Q: What does r²SCAN give for Ca2La3 (space group R-3m) (remark: metallic, and in good metals electrons carry most of the heat)?
A: The K/G is 1.62, the speed of sound (longitudinal) is 3.04 km s⁻¹, the transverse acoustic velocity is 1.77 km s⁻¹, the mean sound speed is 1.96 km s⁻¹, the Debye temperature (ΘD) is 170 K and the minimum lattice thermal conductivity is 0.31 W/(m K).

Q: What does r²SCAN give for NbTa4 (space group I4/m, tetragonal)?
A: The per-atom electron population of the occupied Ta(5d) states is 4.0, the mean energy of the filled tantalum 5d states measured from the Fermi level is -1.70 eV, the per-atom electron population of the occupied Nb(4d) states is 4.4 and the mean energy of the filled niobium 4d states measured from the Fermi level is -1.68 eV.

Task: estimate the r²SCAN result for the (211) surface plane of CsCl-type RuSc.
Answer: work function Φ 3.71 eV

Task: estimate the r²SCAN result for Ti11PdP8 (space group Pbam).
Answer: theoretical band gap 0.00 eV

Task: estimate the DD-RSH-CAM result for O_N in alpha-strontium cyanamide (space group Pnma, orthorhombic) (Wyckoff 4c, x = 0.42, y = 0.25, z = 0.32).
Answer: transition level ε(+/0) measured from the VBM 4.36 eV, transition level ε(+/0) measured down from the CBM 2.03 eV, transition level ε(0/−) measured from the VBM 4.59 eV and transition level ε(0/−) measured down from the CBM 1.80 eV

Q: What does optPBE-vdW give for Sb substituting for Sn in Ag6InSn (space group P-6m2) (1 in 6)?
A: The density of states within about 0.4 eV of the Fermi energy is 0.309 states/eV per atom.

Q: What does r²SCAN give for Al2Ca2Cu (space group Immm, orthorhombic)?
A: The DOS at the Fermi level is 0.44 per eV per atom.

Q: What does r²SCAN give for rubidium dimolybdate (Rb2Mo2O7) (space group P-1, triclinic)?
A: The V/N is 17.6 Å³/atom.
Experimentally, Rb2Mo2O7 (Ama2) has a volume of 17.76 Å³/atom (293 K, diffraction).

Q: What does r2SCAN+rVV10 give for BaGd2Te4 (space group Pnma, orthorhombic)?
A: The per-atom electron population of the occupied Ba(5p) states is 6.0, the VBM-referenced center of mass of the occupied Ba 5p partial DOS is -13.25 eV, the per-atom electron population of the occupied Gd(5d) states is 1.9, the per-atom electron population of the occupied Gd(4f) states is 7.1, the VBM-referenced center of mass of the occupied Gd 4f partial DOS is -5.26 eV and the per-atom electron population of the occupied Te(5s) states is 1.7.

Task: estimate the r2SCAN+D3(BJ) result for AlGeO5Y (space group Pbam, orthorhombic).
Answer: ΔEf -3.07 eV atom⁻¹

Task: estimate the r²SCAN result for Sc2MoAg (space group P4/mmm).
Answer: electric field gradient Vzz at Sc 1.32 ×10²¹ V/m², asymmetry parameter of the electric field gradient at Sc 0.05, magnitude of the Sc quadrupole coupling constant 7.03 MHz, maximum scandium nuclear quadrupole resonance (NQR) frequency 1.51 MHz, electric field gradient Vzz at Mo 7.77 ×10²¹ V/m² and asymmetry parameter of the electric field gradient at Mo 0.02

Q: What does r²SCAN give for Cr2TeSe2 (space group Immm)?
A: The electric field gradient Vzz at Cr is 0.36 ×10²¹ V/m², the asymmetry parameter of the electric field gradient at Cr is 0.80, the magnitude of the Cr quadrupole coupling constant is 1.32 MHz, the maximum chromium nuclear quadrupole resonance (NQR) frequency is 0.727 MHz, the electric field gradient Vzz at Te is -14.8 ×10²¹ V/m² and the asymmetry parameter of the electric field gradient at Te is 0.11.

Task: estimate the r²SCAN result for Cs2Li2O4Ti (space group P-1, triclinic).
Answer: mean atoms-in-molecules (AIM) charge on Cs 0.82 e, mean atoms-in-molecules (AIM) charge on Li 0.89 e, mean atoms-in-molecules (AIM) charge on Ti 2.15 e and mean atoms-in-molecules (AIM) charge on O -1.39 e

Task: estimate the HSE result for GaO3Sc (space group C2/m, monoclinic).
Answer: theoretical min. direct gap 5.33 eV

Task: estimate the HSE result for the (110) surface plane of magnesium silicon phosphide (MgSiP2) (space group Pna21, orthorhombic) (top layer MgP, then Mg, from the bulk band edges).
Answer: surface EA 3.18 eV

Q: What does r2SCAN+rVV10 give for InGeTe3 (space group R-3) (at 600 K)?
A: The 50% quantile of the κL-weighted phonon frequency distribution for a 100 nm grain size is 33 cm⁻¹ and the 90% quantile of the κL-weighted phonon frequency distribution for a 100 nm grain size is 61 cm⁻¹.

Q: What does r²SCAN give for BrCl5Rb2 (space group P21/m, monoclinic)?
A: The V/N is 31.2 Å³/atom.

Task: estimate the r2SCAN+rVV10 result for C10H8N2S (space group P-1).
Answer: 45 component of the elastic stiffness tensor in Voigt notation -1.5 GPa, 46 component of the elastic stiffness tensor in Voigt notation -0.4 GPa and 56 component of the elastic stiffness tensor in Voigt notation 0.7 GPa

Task: estimate the r²SCAN result for Ge5Ir3Sm2 (space group Ibam, orthorhombic).
Answer: unscreened plasma frequency 2.48 eV, Fermi-surface rms average of vF 3.61 ×10⁵ m/s, electrical resistivity times electron MFP 32.1 ×10⁻¹⁶ Ω m², min. plasma freq. 2.37 eV, maximum Drude plasma frequency 2.60 eV and ρλ along the most favorable axis 30.0 ×10⁻¹⁶ Ω m²

Task: estimate the r²SCAN result for Sc4Ta2In3N3 (space group C2/c).
Answer: unscreened plasma frequency 2.89 eV, Fermi-surface rms average of vF 4.69 ×10⁵ m/s, electrical resistivity times electron MFP 29.7 ×10⁻¹⁶ Ω m², min. plasma freq. 1.21 eV, maximum Drude plasma frequency 3.50 eV and ρλ along the most favorable axis 20.6 ×10⁻¹⁶ Ω m²

Task: estimate the r²SCAN result for L10 CoNi.
Answer: one-dimensional r.m.s. amplitude of vibration of cobalt atoms at 0 K 0.039 Å and one-dimensional r.m.s. amplitude of vibration of nickel atoms at 0 K 0.039 Å

Q: What does r2SCAN+rVV10 give for MoO6Si2 (space group C2/m, monoclinic)?
A: The ΔEf is -2.65 eV atom⁻¹.

Q: What does GGA-PBEsol give for HOSeY (space group P21/m, monoclinic)?
A: The mean high-frequency relative permittivity is 5.670 and the polarization-averaged long-wavelength refractive index is 2.381.

Q: What does r2SCAN+rVV10 and r2SCAN give for HgMgTe2 (space group Pmn21, orthorhombic)?
A: The main Raman peak position is 96 cm⁻¹, the integrated intensity of the strongest Raman line as a percentage of the total is 27, the scattering efficiency of the strongest Raman line is 560 ×10⁻⁹ per cm per sr, the summed Raman efficiency ΣS_i (all peaks) is 2100 ×10⁻⁹ per cm per sr and the Tr(ε∞)/3 is 7.84.

Task: estimate the G0W0+BSE result for MgZn2WO6 (space group R3).
Answer: binding energy Eb of the lowest-energy direct exciton 0.788 eV, spectral position of the lowest-energy bright exciton 4.343 eV and refractive index at λ = 589 nm from the Bethe–Salpeter equation 2.228

Task: estimate the r²SCAN result for LaLiSn2 (space group Cmcm, orthorhombic).
Answer: interband ε2 at 0.5 eV 48, interband ε2 at 0.75 eV 31, interband ε2 at 1 eV 31, interband ε2 at 1.25 eV 24, interband ε2 at 1.5 eV 20 and interband ε2 at 2 eV 16

Q: What does HSE06+SOC give for free carriers (electrons) in rock-salt scandium bismuthide (space group Fm-3m, cubic)?
A: The thermopower at room temperature for a doping level of 1e+18 cm⁻³ is -6 μV/K, the thermopower at room temperature for a doping level of 1e+19 cm⁻³ is -6 μV/K, the thermopower at room temperature for a doping level of 1e+20 cm⁻³ is -6 μV/K and the thermopower at room temperature for a doping level of 1e+21 cm⁻³ is -5 μV/K.

Task: estimate the r²SCAN result for BaFe2Ga9 (space group P6/mmm).
Answer: bare intraband plasma frequency ħω_p 2.34 eV, minimum Drude plasma frequency over polarization directions 2.15 eV, lowest plasmon energy 13.43 eV, solar energy absorption of an opaque layer 41 %, visible light transmittance of a 10 nm film 11 % and hyperbolic window width 0.00 eV

Q: What does r²SCAN give for CaO6SbTa (space group P-31c, trigonal) (at 600 kelvin)?
A: The wavenumber below which vibrational modes carry 50% of the heat current is 58 cm⁻¹ and the wavenumber below which vibrational modes carry 90% of the heat current is 190 cm⁻¹.

Q: What does HSE give for Sb2SnTi6 (space group P-62m, hexagonal) (remark: doubtful: it includes the strain energy of another functional's geometry)?
A: The ΔEf is -0.44 eV atom⁻¹.

Q: What does r2SCAN+U+rVV10 give for Br6CrRb3 (space group R-3c, rhombohedral)?
A: The theoretical min. direct gap is 2.28 eV.

Q: What does GGA-PBEsol give for In4P3Sb (space group Pmm2, orthorhombic)?
A: The ΔEf is -0.14 eV atom⁻¹.